a learned potential, at 300 K with vibrations, on a structure that the potential relaxed and DFT didn't run on Mg(BF4)I [P42/ncm] finished: V(300 K) from an ML potential including phonons = 17.29 Å³ per atom
a learned potential, at 300 K with vibrations, on a structure that the potential relaxed and DFT didn't run on PrPd2Hg4In3 [I4/mmm] finished: V(300 K) from an ML potential including phonons = 22.61 Å³ per atom
a learned potential, at 300 K with vibrations, on a structure that the potential relaxed and DFT didn't run on layered LiCoO2 finished: V(300 K) from an ML potential including phonons = 8.00 Å³ per atom; vs measured: volume 8.04 Å³/atom (298 K, diffraction)
a learned potential, at 300 K with vibrations, on a structure that the potential relaxed and DFT didn't run on Nb3Co2B6 [C2/m] finished: V(300 K) from an ML potential including phonons = 9.53 Å³ per atom
a learned potential, at 300 K with vibrations, on a structure that the potential relaxed and DFT didn't run on Ho2CrO6 [C2/c] finished: V(300 K) from an ML potential including phonons = 12.21 Å³ per atom